RbLiS (P4/nmm)
functional: r2SCAN meta-GGA
average volume per atom: 23.6 Å3/atom
experiment: volume = 23.67 Å³/atom (diffraction)

InMgSc (P-62m)
functional: r2SCAN meta-GGA
ρ$_{ph}$(300 K) along the best-conducting direction (r2SCAN): 23.52 uOhm cm
r2SCAN electrical resistivity anisotropy ratio (max/min): 2.27
ρ$_{ph}$(77 K) from Ziman's formula with r2SCAN: 6.47 uOhm cm
temperature coefficient of the phonon-limited resistivity at 300 K in r2SCAN: 0.357 % per K
r2SCAN Drude scattering time τ at 300 K: 41.9 fs
ħω_p (r²SCAN): 1.77 eV

cubic BN
functional: HSE06@PBE
theoretical energy gap: 5.86 eV
experiment: band gap = 6.4 eV (cubic)

ScAl$_{2}$N$_{3}$ (P3m1), uniaxial [1-100] strain of +4.5%, laterally clamped
functional: DFT (PBEsol)
theoretical minimum direct band gap: 3.048 eV

CoMnSb (Fm-3m)
functional: r2SCAN meta-GGA
average volume per atom: 16.6 Å3/atom

HgCaSi (P6$_{3}$/mmc)
functional: r2SCAN+rVV10
total magnetic moment per atom: 0.00 μB/atom

TaEuN$_{2}$ (R-3m)
functional: PBEsol, harmonic
highest phonon frequency calculated with PBEsol: 558 cm⁻¹
most negative imaginary-mode wavenumber calculated with the PBEsol functional (0 if none): 0 cm⁻¹
PBEsol frequency of the lowest zone-center optical mode (imaginary given as negative): 103 cm⁻¹

AlInHgTe$_{4}$ (I-4)
functional: DD-RSH-CAM with spin-orbit coupling
theoretical energy gap: 1.45 eV

AlScLa$_{2}$O$_{6}$ (R-3)
functional: r2SCAN meta-GGA
ρ: 6.14 g/cm3
cohesion energy: 6.96 eV per atom

SnZrF$_{6}$ (R-3)
functional: r2SCAN+U
average volume per atom: 20.5 Å3/atom
experiment: SnZrF6 (P2/c): volume = 13.83 Å³/atom (295 K, diffraction)

Nb$_{2}$O$_{5}$ (Pmm2), ISPIN = 1
functional: r2SCAN meta-GGA
average volume per atom: 14.1 Å3/atom
experiment: Nb2O5 (C2/c): volume = 11.91 Å³/atom (diffraction)

Mo
functional: r2SCAN meta-GGA
DOS within ~0.2 eV of E$_{F}$: 0.565 states/eV per atom
average electron speed at the Fermi level: 8.281 10⁵ m/s
ħω_p (directional average): 8.665 eV
orientationally averaged ρλ figure of merit: 6.246 10⁻¹⁶ Ω m²
experiment: plasma energy = 7.2 eV (295 K, Drude fit); Mo (Im-3m): product of resistivity and mean free path = 7.7 10⁻¹⁶ Ω m² (film, 295 K, by Fuchs' model, Fuchs-Sondheimer fit of resistivity against thickness)

SnSi$_{2}$Ge$_{3}$ (Imm2), uniaxially strained by -2% along [010]
functional: GFN1-xTB (tight binding)
strain energy: 3.030 meV/atom
tension-positive uniaxial stress: -2.001 GPa

AlBAs$_{2}$ (R3m), +1.6% (0001) biaxial strain
functional: HSE06 hybrid DFT
theoretical minimum direct band gap: 1.180 eV

CrCaO$_{2}$ (P4/mmm)
functional: r2SCAN+U
total magnetic moment per atom: 0.00 μB/atom

Nb$_{2}$TaB$_{6}$ (R-3m)
functional: PET-OMAD-S (machine-learned potential)
average volume per atom: 9.1 Å3/atom